First-principles data

niobium dioxyfluoride (Cc) by r2SCAN => volume 14.8 Å³/atom
beta-vanadium pentoxide, ε_biax = +2.4% in the (001) plane by LDA => volume 11.0 Å³/atom; vs measured: unstrained V2O5 (Pmmn): volume = 12.65 Å³/atom (diffraction)
BiSbSe₂Te (R3m) by LDA => volume 28.5 Å³/atom
ditungsten nitride (P6₃/mmc) by LDA => volume 11.7 Å³/atom
Hf2TiCo2Si3 (Cmcm) by r2SCAN => volume 14.6 Å³/atom
gamma-phase Ni₂Zn₁₁ by r2SCAN => volume 13.2 Å³/atom; vs measured: volume = 13.65 Å³/atom (diffraction)
NpI₂Cl₅ (P1̄) by r2SCAN+rVV10 => volume 33.6 Å³/atom
Mg2Sc2MoWO8 (C2/m) by SevenNet-0 (machine-learned potential) (remark: not the ground state; doubtful: it relaxed to a cell whose proportions differ from the given one's by over 8%) => volume 12.4 Å³/atom
La₁₆Ni₇CrO₂₄F₁₆ (P1̄) by r2SCAN+U => volume 13.5 Å³/atom
n = 2 Ruddlesden–Popper Ba₃Hf₂S₇ by r2SCAN+rVV10 => volume 26.1 Å³/atom
Sr(N3)F (P21/m) by r2SCAN => volume 14.4 Å³/atom
Ti₂VMoN₂ (Imm2) by HISS => volume 11.5 Å³/atom
ScMgPdIn (F4̄3m) by r2SCAN => volume 19.1 Å³/atom
Ni₂CuAl₅ (P2) by PET-OMat-S (machine-learned potential) => volume 13.5 Å³/atom
SnMgSe₂ (P6₃mc), +0.8% axial strain in the [11̄00] direction by r2SCAN+rVV10 => volume 28.2 Å³/atom
LuY₁₅O₂₄ (C2) by r2SCAN => volume 14.9 Å³/atom
Mg2Ir2Ga (Immm) by r2SCAN => volume 16.9 Å³/atom
Ca2PdNiZn (Imm2), at 20 GPa by r2SCAN-L => volume 16.6 Å³/atom
Sr₄LaTi₅O₁₅ (C2/m) by r2SCAN+U => volume 12.0 Å³/atom
aluminum arsenide (Pa3̄) by PBEsol => volume 20.9 Å³/atom; vs measured: AlAs (F-43m): volume = 22.67 Å³/atom (diffraction)
Mg₃CuAg₂ (P4/mmm) by r2SCAN => volume 17.1 Å³/atom
CePrGeBr₂ (P3m1) by r2SCAN+rVV10 => volume 32.1 Å³/atom
La₁₂Ni₅In (Immm) by r2SCAN => volume 29.0 Å³/atom
In₂Se₅ (C2/m) by r2SCAN+rVV10 => volume 27.2 Å³/atom
Zr₈AlIn (P4/m) by r2SCAN => volume 22.2 Å³/atom
CaF2-type iron disilicide by MACE-MPA-0 (machine-learned potential) => volume 13.1 Å³/atom; vs measured: FeSi2 (P4/mmm): volume = 12.88 Å³/atom (diffraction)
Ga₂Al₂AsSb₃ (Pmm2), ordered, space group Pm by PBEsol => volume 27.3 Å³/atom
Nb4Si4BiSb3 (I4mm) by PBEsol => volume 18.2 Å³/atom
LiCu₂BP₂O₈(OH)₂ (P2₁2₁2₁) by r2SCAN => volume 10.2 Å³/atom; vs measured: volume = 10.24 Å³/atom (296 K, diffraction)
Rh₅Ag₃ (Pmm2) by PBEsol => volume 14.6 Å³/atom
TaWCo3 (Cc) by PET-OMat-S (machine-learned potential) => volume 13.0 Å³/atom
NbCo (R3̄m) by HISS => volume 15.5 Å³/atom